DFT results

Within DFT-r2SCAN, orthorhombic Ti<sub>2</sub>Au<sub>2</sub>Al<sub>3</sub>Ga (Fmmm, #69) is found to have a unit-cell parameter a of 7.682 Å, a b lattice parameter of 8.014 Å, a unit-cell edge length c of 8.179 Å, a ρ<sub>calc</sub> of 8.447 g cm⁻³ and an average nearest-neighbour interatomic distance of 2.775 Å.

tetragonal Ta<sub>2</sub>Cr (I4/mmm, #139) (+1% axial strain in the [110] direction) was studied in DFT-r2SCAN, where its unit-cell parameter a equals 3.126 Å, its unit-cell edge length c equals 9.725 Å, its ρ<sub>calc</sub> equals 14.47 g cm⁻³, its average nearest-neighbour interatomic distance equals 2.655 Å, its smallest first-neighbour distance of tantalum equals 2.655 Å and its maximum first-shell Ta–neighbour separation r<sub>max</sub> equals 3.362 Å.

tetragonal MnFe<sub>2</sub>Al (I4/mmm, #139) was studied in DFT-PBEsol, where its unit-cell parameter a equals 3.974 Å, its unit-cell edge length c equals 5.610 Å, its ρ<sub>calc</sub> equals 7.258 g cm⁻³ and its average nearest-neighbour interatomic distance equals 2.432 Å.

Within PBE0, half-Heusler titanium cobalt antimonide is found to have a unit-cell parameter a of 5.814 Å. When it is measured, a = 5.872 Å (MgAgAs type (half-Heusler)).

Within DFT-r2SCAN, Cs₂CaMgI₂Br₄ (I4/mmm) is found to have a unit-cell parameter a of 7.853 Å, a unit-cell edge length c of 12.07 Å, a ρ<sub>calc</sub> of 4.031 g cm⁻³ and an average nearest-neighbour interatomic distance of 3.000 Å.

hexagonal CaNbB<sub>4</sub> (P6/mmm, #191) was studied in DFT-r2SCAN, where its unit-cell parameter a equals 3.109 Å, its unit-cell edge length c equals 7.490 Å, its ρ<sub>calc</sub> equals 4.668 g cm⁻³ and its average nearest-neighbour interatomic distance equals 2.062 Å.

Within DFT-r2SCAN, Mo substituting for Ta in SbTaO4 (Pnna) (1 in 8) is found to have a unit-cell parameter a of 5.536 Å, a b lattice parameter of 11.88 Å, a unit-cell edge length c of 4.944 Å, a mean dopant-site bond length (CN = 6) of 1.979 Å and a lattice volume change on a per-atom basis of -0.982 %.

C15 GdRh<sub>2</sub> was studied in AM05, where its unit-cell parameter a equals 7.454 Å. As measured, GdRh2 (Fd-3m) has a = 7.514 Å (MgCu2 type, Gd-rich sample).

Cd substituting for Sb (5-fold site) in La2PtNi4Sb3 (C222) (1 in 9) was studied in DFT-r2SCAN, where its unit-cell parameter a equals 6.201 Å, its b lattice parameter equals 6.227 Å, its unit-cell edge length c equals 10.10 Å, its mean dopant-site bond length (CN = 5) equals 2.700 Å and its lattice volume change on a per-atom basis equals 0.304 %.

Within r2SCAN+rVV10, SnZrMoSe6 (P3m1) is found to have a unit-cell parameter a of 3.678 Å, a unit-cell edge length c of 18.45 Å, a ρ<sub>calc</sub> of 5.991 g cm⁻³ and an average nearest-neighbour interatomic distance of 2.647 Å.

C6H8N2O2 (P21/c) was studied in r2SCAN+D3(BJ), where its unit-cell parameter a equals 3.966 Å, its b lattice parameter equals 8.880 Å, its unit-cell edge length c equals 8.805 Å, its ρ<sub>calc</sub> equals 1.533 g cm⁻³, its average nearest-neighbour interatomic distance equals 1.162 Å and its β (conventional cell) equals 101.8 °. Experiment gives C6H8N2O2 (P21/c) a = 3.997, b = 8.918, c = 8.925 Å (single crystal, 173 K, single-crystal X-ray diffraction, on the paper's own axes).

tetragonal NbCo<sub>4</sub>Al<sub>5</sub> (P4/mmm, #123) was studied in DFT-r2SCAN, where its unit-cell parameter a equals 2.830 Å, its unit-cell edge length c equals 15.36 Å, its ρ<sub>calc</sub> equals 6.254 g cm⁻³, its average nearest-neighbour interatomic distance equals 2.484 Å and its shortest interatomic contact equals 2.442 Å.